First-principles data

Cs3Y2PuTe6 [C2/m] by r²SCAN+rVV10 → site moments (Pu) 4.97 μB
MoHf5N6 [C2/m, No. 12] by r2SCAN → elastic constant (C44) 202 GPa, elastic constant (C55) 194 GPa, elastic constant (C66) 150 GPa, elastic constant (C15) -67.5 GPa, elastic constant (C25) 59.0 GPa, elastic constant (C35) -11.8 GPa
BaAu2P4 (001) (Fddd) grown on Cu2HgGeS4 (001) (I-42m) by r²SCAN+rVV10 → shortest distance across 2.24 Å
Sc2MnSnC [P4/mmm] by r2SCAN → magnetic moment 0.00 μB/atom
GaNiCoSc [F-43m, No. 216] by r2SCAN → wavelength (dip in reflectance) 390 nm, reflectance (dip in reflectance) 36 %
Nb2RhIrSn2 [Pm] by r2SCAN → electrons per atom (filled shells, Nb 4d) 4.1, band centre from the valence band top (filled shells, Nb 4d) -1.99 eV, electrons per atom (filled shells, Rh 4d) 8.3, band centre from the valence band top (filled shells, Rh 4d) -2.82 eV, electrons per atom (filled shells, Ir 5d) 8.0, band centre from the valence band top (filled shells, Ir 5d) -3.02 eV
MgAlO(PO4) [P21/c], at 300 K by r2SCAN → lattice thermal conductivity within one 100 nm grain (a) 5.2 W/(m K), lattice thermal conductivity within one 100 nm grain (b) 5.5 W/(m K), lattice thermal conductivity within one 100 nm grain (c) 6.6 W/(m K)
TaKS5 [P2_1/c, No. 14] by r²SCANh → calculated least direct gap 2.47 eV, calculated band gap with spin-orbit coupling 2.38 eV, density 3.78 g/cm³, energy above competing phases -6 meV/atom
Pt2Mg [Cmcm, No. 63] by r2SCAN → mean Bader basin volume (Mg) 5.1 Å³, mean Bader basin volume (Pt) 20.6 Å³
Sc2La2Si2O [I4/mmm, No. 139] by r2SCAN → bulk modulus 82 GPa
WTaGeSi3 [P4mm, No. 99] by PET-OMAD-S (machine-learned potential) → shear modulus (Hill average) 137.2 GPa, Young's modulus (Hill average) 330.9 GPa, elastic constant C11 310.1 GPa, elastic constant C12 132.2 GPa, elastic constant C13 101.4 GPa, elastic constant C33 406.0 GPa
CoMo5Nb6 [C2/m, No. 12], V_Mo^{0} (site 2 of 3), 24-atom cell, μ_i = μ_i(pure element) by r²SCAN-L (remark: doubtful: it includes the strain energy of another functional's geometry) → formation energy 2.74 eV
CoMnSc [Cmcm, No. 63] by r2SCAN → shear modulus 50 GPa, Young's modulus 128 GPa
FeCaOSe [P2_1, No. 4] by PBEsol (remark: doubtful: differences from other cells or methods may come from unequal k-meshes, smearings or other settings) → largest spin moment on one atom 2.812 μB [measured: FeCaOSe (Cmc21): ordered moment = 3.52 μB (for Fe, 5 K, powder neutron diffraction)]
α-Sn2Pd by r2SCAN → cohesive energy 3.84 eV per atom
Pt5TiSi [Cmcm, No. 63] by r2SCAN → volume 15.0 Å³/atom